Calculations on AsCCr3 (Cmcm) with GGA-PBEsol (remark: not the ground state; doubtful: it relaxed to a cell whose proportions differ from the given one's by over 8%) yield an atomic volume of 11 Å3/atom.
Calculations on NOTa (C2/m) ((100) biaxial strain, ε = -2.4%) with GGA-PBEsol yield an atomic volume of 13 Å3/atom. As measured, unstrained NOTa (C2/m) has a volume of 13.51 Å³/atom (diffraction).
With HSE, we obtain for C3HfSi2 (P3m1) an atomic volume of 12 Å3/atom.
With r²SCAN, we obtain for ordered Mg0.5Zn0.5Se (R3m) ((0001) biaxial strain, ε = +3%) an atomic volume of 25 Å3/atom.
With HSE, we obtain for W2Co2NiRh (C2) (-1.6% biaxial strain in the (001) plane) an atomic volume of 12 Å3/atom.
With r²SCAN+U, we obtain for FeO6Sr2Zn (Fm-3m) an atomic volume of 12 Å3/atom.
Calculations on Ge6Ir4Mg (I-42m) with r²SCAN yield an atomic volume of 17 Å3/atom.
With r²SCAN, we obtain for Cu2Ir2Zn3 (P-1) an atomic volume of 13 Å3/atom.
With MEAM (force field), we obtain for cubic aluminium nitride (F-43m) (-3% axial strain in the [110] direction) an atomic volume of 10 Å3/atom. Experimentally, unstrained AlN (P63mc) has a volume of 10.43 Å³/atom (diffraction).
With BEEF-vdW, we obtain for CdCu2SSiTe3 (Cm) an atomic volume of 27 Å3/atom.
With r²SCAN+U, we obtain for Mg3CoO4 (Cmmm) an atomic volume of 9 Å3/atom.
Calculations on SSe2 (C2) ((010) biaxial strain, ε = +0.5%) with HSE06+D3 yield an atomic volume of 29 Å3/atom.
With r²SCAN+rVV10, we obtain for C4H8F4MoN2O4Zn (P3_121) an atomic volume of 10 Å3/atom. When it is measured, the volume is 10.32 Å³/atom (153 K, diffraction).
With EAM (force field), we obtain for Mo4Ta3W2 (P-3m1) an atomic volume of 16 Å3/atom.
With GGA-PBEsol, we obtain for GeIrPt (F-43m) an atomic volume of 16 Å3/atom.
Calculations on Co2PdSi2 (P4/mbm) ((100) biaxial strain, ε = -2.4%) with r²SCAN yield an atomic volume of 11 Å3/atom.
With MS-PBEl, we obtain for RuScZn5 (P4/mmm) ((001) biaxial strain, ε = -1.2%) (remark: doubtful: the differences between the cells may be largely numerical noise or rounding) an atomic volume of 17 Å3/atom.
With r²SCAN, we obtain for CrO4W (C2/m) an atomic volume of 10 Å3/atom.
Calculations on Nb2PtS6 (C2/m) ((001) biaxial strain, ε = +2.4%) with rev-vdW-DF2 yield an atomic volume of 20 Å3/atom.
With r²SCAN, we obtain for Fe2RbS3 (Cmcm) an atomic volume of 24 Å3/atom. Experiment gives it a volume of 23.52 Å³/atom (diffraction).
Calculations on CeO6SrTi2 (I-42m) with r²SCAN+U yield an atomic volume of 12 Å3/atom.
With r²SCAN+rVV10, we obtain for AgPt3 (P4/mmm) an atomic volume of 16 Å3/atom. Measurements on AgPt3 (Pm-3m) find a volume of 14.83 Å³/atom (diffraction).
With r²SCAN+D3, we obtain for BiCuOSe (bismuth copper selenium oxide) (P4/nmm) an atomic volume of 17 Å3/atom.
Calculations on Ba7NP3 (Cmcm) with r²SCAN+rVV10 yield an atomic volume of 34 Å3/atom.
Calculations on IrPt2Fe (Pmmm) with PET-OMat-S (machine-learned potential) (remark: not the ground state) yield an atomic volume of 15 Å3/atom.
Calculations on Au7Ba2Pb12 (P-3) with r²SCAN yield an atomic volume of 28 Å3/atom.
With r²SCAN, we obtain for a random alloy of CuGa0.733Rh0.267O2 (R-3m) an atomic volume of 11 Å3/atom.
Calculations on CaMnAl2O6 (P21/c) with r²SCAN+U yield an atomic volume of 10 Å3/atom.
With GGA-PBEsol, we obtain for ordered PuAs0.75P0.25 (Pm-3m) an atomic volume of 23 Å3/atom.
With HISS, we obtain for LaCu2Ga3 (P6/mmm) an atomic volume of 17 Å3/atom.
With Hartree-Fock, we obtain for Cd4MgS2Se3 (R3m) (-4.5% axial strain in the [0001] direction) an atomic volume of 28 Å3/atom.
With r²SCAN+rVV10, we obtain for AgInTe4Zr (P1) an atomic volume of 32 Å3/atom.